At the HSE06 level, hexagonal Sr3SbN [P6_3/mmc, no. 194] shows a calculated E_g of 1.51 eV. Experiment gives Sr3SbN (Pm-3m) a band gap of 1.15 eV (powder, diffuse reflectance).

According to HSE06, monoclinic Tl2PaSb2S6 [C2/m, no. 12] has a calculated E_g of 1.70 eV.

At the N12 level, triclinic ordered Ta0.5Nb0.5W2 [P-1, no. 2] shows a calculated E_g of 0.00 eV.

At the r2SCAN level, tetragonal Li4Cu5 [I4/mmm, no. 139] shows a calculated E_g of 0.00 eV.

According to HSE06, cubic K2PdH6 [Fm-3m, no. 225] has a calculated E_g of 4.41 eV.

According to HSE06, MgAlB4 [P6/mmm] has a calculated E_g of 0.00 eV. Measurements on MgAlB4 (phase not stated) find a band gap of 0 eV (a metal, no gap).

At the an optimally tuned hybrid with spin-orbit coupling level, triclinic Cu4P3Se4 [P-1, no. 2] shows a calculated E_g of 1.78 eV.

According to HSE12, hexagonal TlCuSe [P6_3/mmc, no. 194] has a calculated E_g of 0.67 eV. Experimentally, TlCuSe (P4/nmm) has a band gap of 0.56 eV (polycrystal, doped, Arrhenius fit of Hall carrier density).